First-principles data

At the r²SCAN+rVV10 level, the cubic ZrO2(111)/rhombohedral SnSb2Te4(0001) interface shows a work of separation W_sep of 0.401 J/m², a closest atomic contact across the interface of 2.90 Å and an interface dipole Δ of 0.259 eV. At the r²SCAN+U level, K2CeAlSi4O12 [C2/c] shows a ∂Eg/∂p of -2.6 meV/GPa, a calculated change in band gap per unit volumetric strain of 0.12 eV, a calculated direct band gap deformation potential ∂Eg,dir/∂ln V of 0.12 eV, a volume scaling exponent of the magnetic moment of 0.02 and a B of 47.7 GPa. According to r²SCAN, calcium zirconium trioxide (CaZrO3) [Cmcm] has a mean Ca on-site force constant of 128 N/m, a mean Zr on-site force constant of 356 N/m and a mean O on-site force constant of 175 N/m. At the PBEsol+DMFT level, La2Rh4FeSb3 [P-4m2] shows a maximum long-time d-shell magnetic moment in the paramagnetic phase of 2.714 μ_B and a max. instantaneous d moment of 2.877 μ_B. According to r²SCAN, Ca2Cu3In [Fmmm] has a width of the hyperbolic region of 0.00 eV and an interband ε2 averaged over 800–2500 nm of 24. At the HSE level, germanium replacing arsenic (Ge_As) (3-fold site) in MoNiAs [P-62m] (sublattice concentration 1/9) shows an energy of substitution of -0.08 eV. According to r²SCAN, K3Cu3P2 [R-3m] has a volume per atom of 23.1 Å^3/atom. In experiments on it, the volume is 23.53 Å³/atom (diffraction). At the r²SCAN level, Ba2Hf3O8 [C2/m] (for T = 300 K) shows a heat-carrier mean free path (median) of 57 nm, a median group velocity of heat-carrying phonons of 2.3 km s⁻¹ and a median lifetime of heat-carrying phonons of 20 ps. According to r²SCAN+rVV10, C20H18N4O4 [P-1] has a m* of holes at 11° from the a-axis of 3.8 m_e and a mh* (17° from b) of 16 m_e. At the r²SCAN+rVV10 level, the cubic InP(100)/tetragonal SnO(001) interface shows a closest atomic contact across the interface of 2.40 Å. According to SevenNet-l3i5 (machine-learned potential), the (11-20) NiSnBi surface [R-3m] (6.4 Å slab) has a surface formation energy of 0.47 J/m². At the HSE level, the Be 1s core level of Zn3BeTe4 [P-43m] shows an EB referred to the valence-band maximum (VBM) of 112.43 eV.